Simulation summary

At the r²SCAN+rVV10 level, amorphous 40.4Bi₂O₃-35.1Al₂O₃-24.6TeO₂ (mol%) (remark: a learned potential made the glass; this method failed its lab check; its conductivities tend to be low) shows an AF thermal conductivity at 100 K of 0.279 W m⁻¹ K⁻¹, an AF thermal conductivity at 150 K of 0.381 W m⁻¹ K⁻¹, an AF thermal conductivity at 200 K of 0.455 W m⁻¹ K⁻¹, an AF thermal conductivity at 250 K of 0.508 W m⁻¹ K⁻¹, an AF thermal conductivity at 400 K of 0.592 W m⁻¹ K⁻¹ and an AF thermal conductivity at 500 K of 0.618 W m⁻¹ K⁻¹.

At the r2SCAN level, Cs₂PbF₅ (Immm) shows an average QTAIM charge of Cs of 0.92 e, an average QTAIM charge of Pb of 1.99 e and an average QTAIM charge of F of -0.77 e.

According to DD-r²SCANH with spin-orbit coupling, Bi₂O₂(TeO₃) (Aem2) has a calculated energy gap of 3.71 eV. When it is measured, the band gap is 3.21 eV.

According to PBEsol, B2 ScRu (Pm-3m) has a mean density of states in a window of roughly ±0.4 eV centred on EF of 0.918 states/eV per atom and a maximum zone-centre vibrational frequency of the computational cell of 263.7 cm^-1.

At the r2SCAN level, Y8CP3S4 (R-3m) shows a plasma frequency of 4.27 eV, an rms Fermi velocity ⟨v_F²⟩^(1/2) of 7.18 ×10⁵ m/s, a ρλ of 20.2 ×10⁻¹⁶ Ω m², an ωp,min of 4.01 eV, a Drude plasma energy (maximum over directions) of 4.40 eV and a ρ × λ (best axis) of 19.5 ×10⁻¹⁶ Ω m².

According to r2SCAN, Ir₂B₃ (P6₃/mmc) (wavelength: 633, thickness: 10) has a lowest plasma energy Ep over electric-field directions of 2.13 eV, a ratio of the two largest principal plasma energies (smaller/larger) of 1, a reflectivity R(λ = 633 nm) of 54 %, a −Re(ε)/Im(ε) at a wavelength of 633 nm of 0.02, a lightness index L* of 78 and a CIE a* of -1.

According to r2SCAN, MgCrVS₄ (Imma) has a bulk modulus B of 86 GPa.

According to r²SCAN with HSE06 band edges, hydrogen at an interstitial site in AgZnPO₄ (P2₁) (μi fixed by the host's decomposition phases) has a ΔHf (EF = E_VBM + Eg/2) of 1.08 eV.